DFT results

We ran HSE06+D3 on CdPSeTe2 (C2/m) and found that its theoretical E_gap is 1.63 eV. We ran HSE06 hybrid DFT on ZnH2C4O4 (C2/c) and found that its theoretical E_gap is 4.69 eV. We ran BLYP on Cu2LaNi (R3m) and found that its theoretical E_gap is 0.00 eV. We ran r2SCAN+U+rVV10 on Cu5MnBr12 (C2/m) and found that its theoretical E_gap is 0.54 eV. We ran HSE06 hybrid DFT on Ga3AlN2P2 (Cmm2) and found that its theoretical E_gap is 0.35 eV. We ran HSE06 hybrid DFT on Pr3EuAl4O12 (C2) (remark: 4f levels left out) and found that its theoretical E_gap is 2.44 eV. When InPtZn (P-62m) is calculated with r2SCAN meta-GGA, the theoretical E_gap is 0.00 eV. When K2GeSeS2 (C2/m) is calculated with HSE06 hybrid DFT, the theoretical E_gap is 2.82 eV. When Ga2Pb7 (P-31m) is calculated with HSE06 hybrid DFT, the theoretical E_gap is 0.00 eV. We ran HSE06 hybrid DFT on Br4CdCsGa (P2_1/m) and found that its theoretical E_gap is 3.64 eV. We ran HSE06 hybrid DFT on CaCsH4Rb (I4mm) and found that its theoretical E_gap is 4.19 eV. When MgO6Sr2Te (R-3m) is calculated with G0W0 with spin-orbit coupling, the theoretical E_gap is 6.05 eV. When delafossite CuLaO2 (R-3m) is calculated with HSE06 hybrid DFT, the theoretical E_gap is 3.91 eV. We ran an optimally tuned hybrid with spin-orbit coupling on AlNO2Zn2 (Cmc2_1) and found that its theoretical E_gap is 4.11 eV. When F6HfRb2 (P4_2/mnm) is calculated with HSE06 hybrid DFT, the theoretical E_gap is 8.81 eV. We ran HSE06 hybrid DFT on GeLiMnO4 (Imma) and found that its theoretical E_gap is 2.92 eV. We ran DD-r2SCANH with spin-orbit coupling on CsLiTe2Zn (I-4m2) and found that its theoretical E_gap is 2.78 eV. We ran r2SCAN meta-GGA on O3SnSr (P2_1/m) and found that its theoretical E_gap is 2.84 eV. Experimentally, O3SnSr (Pnma) has a band gap of 3.88 eV (powder, optical absorption edge). We ran r2SCAN+U on CuNi3O4 (Cmmm) and found that its theoretical E_gap is 0.95 eV. We ran r2SCAN meta-GGA on Hf2Si2Ta (P4/mbm) and found that its theoretical E_gap is 0.00 eV. When the (101) surface of Ta4FePt (P4/mcc) (3.9 Å film) is calculated with r2SCAN meta-GGA, the theoretical E_gap is 0.00 eV. We ran optB88-vdW on TeSe2 (C2) (at 2 GPa) and found that its theoretical E_gap is 0.17 eV. We ran r2SCANh on AsCa2ClS2Zn2 (Imm2) and found that its theoretical E_gap is 1.43 eV. When Cl6Ga2Zn (C2/c) is calculated with HSE06 hybrid DFT, the theoretical E_gap is 4.63 eV.